1. Mg<sub>2</sub>P<sub>2</sub>Se<sub>6</sub> in P-31m: r2SCAN+rVV10 average volume per atom 24.1 Å3/atom [measured: Mg2P2Se6 (R-3): volume = 23.91 Å³/atom (diffraction)]
2. Ba2LaTaO6 in C2/m: HSE06 average volume per atom 16.1 Å3/atom
3. Rb2K2NiH4 in I4/mmm: r2SCAN+rVV10 average volume per atom 22.0 Å3/atom
4. La4O4(O2)F2 in Pmm2: r²SCAN average volume per atom 16.7 Å3/atom
5. MgHfO3 in R3c: PBE average volume per atom 11.8 Å3/atom
6. Hg<sub>2</sub>S in Pn-3m: PBE average volume per atom 37.9 Å3/atom
7. Au<sub>3</sub>NdLa<sub>2</sub>Te<sub>3</sub> in P-62m: PBE average volume per atom 28.9 Å3/atom
8. ZrNi<sub>2</sub>Sb in P6<sub>3</sub>/mmc: r²SCAN average volume per atom 15.8 Å3/atom
9. face-centered cubic La, +2% (001) biaxial strain: PBEsol average volume per atom 34.2 Å3/atom [measured: unstrained La (Fm-3m): volume = 37.30 Å³/atom (diffraction)]
10. TaInBa<sub>2</sub>O<sub>6</sub> in Fm-3m: r2SCAN+rVV10 average volume per atom 14.2 Å3/atom
11. Al<sub>2</sub>InN<sub>3</sub> in I-4m2, -4.5% (001) biaxial strain: PET-OMat-S (machine-learned potential) average volume per atom 11.7 Å3/atom
12. GeO in R3m: r2SCAN+rVV10 average volume per atom 15.8 Å3/atom